DFT results

## SrNb2O6 (P63/mcm)
DFT-r2SCAN results
volume: 14 Å³ per atom
measured: SrNb2O6 (P21/c): volume = 13.18 Å³/atom (diffraction)

## Tl3Ac2NpTe6 (C2/m), 237Np Mössbauer spectrum
r²SCAN+rVV10 results
isomer shift against NpAl2 (Np): 24 mm/s

## MgZr4N6 (C2/m)
DFT-HSE06 results
electronic permittivity: 7.91
lowest optical vibration at Γ: 101 cm⁻¹
highest vibration at Γ, with the longitudinal shift: 727 cm⁻¹

## BiTcO5 (P-1)
rev-vdW-DF2 results
volume: 16 Å³ per atom